First-principles data

1. SrMoSiO6 [P-1]: r2SCAN mean atomic volume 15.5 Å³/atom
2. rhombohedral RbLi2ScBr6 [R-3]: r2SCAN+rVV10 mean atomic volume 31.5 Å³/atom
3. KNa2TiF6 [P1]: r2SCAN+U mean atomic volume 14.8 Å³/atom
4. LaCuGa2Al [I-4m2]: PBEsol mean atomic volume 18.7 Å³/atom
5. tetragonal Ca2ZnNBi [P4/mmm]: TM mean atomic volume 20.3 Å³/atom
6. rhombohedral Cd2HgZn2Te5 [R3m]: MACE-MPA-0 (machine-learned potential) mean atomic volume 34.0 Å³/atom
7. hexagonal ScHCl2 [P6_3/mmc]: r2SCAN+rVV10 mean atomic volume 16.7 Å³/atom
8. eta-Mn3N2, -2.4% uniaxial strain parallel to [001]: optB86b-vdW mean atomic volume 9.3 Å³/atom
9. monoclinic Zr3Pd2Al4 [C2/m]: r2SCAN mean atomic volume 17.8 Å³/atom
10. monoclinic C13H15Cl4NO4 [P2_1]: r2SCAN+rVV10 mean atomic volume 10.8 Å³/atom
11. PdSn2 [Fm-3m]: HSE06 mean atomic volume 22.5 Å³/atom; vs experimental value: PdSn2 (I41/acd): volume 21.37 Å³/atom (diffraction)
12. Zn2WO5 [C2221]: r2SCAN mean atomic volume 11.6 Å³/atom
13. orthorhombic Ti3InC [Cmmm]: r2SCAN+D3(BJ) mean atomic volume 15.5 Å³/atom
14. monoclinic Ta3Nb6Rh [P2_1/m]: r2SCAN mean atomic volume 17.5 Å³/atom
15. orthorhombic HfZr2N4 [Cmcm]: r2SCAN mean atomic volume 12.2 Å³/atom
16. orthorhombic PtTe2 [Pnnm]: optB88-vdW mean atomic volume 27.4 Å³/atom; vs experimental value: PtTe2 (P-3m1): volume 24.43 Å³/atom (diffraction)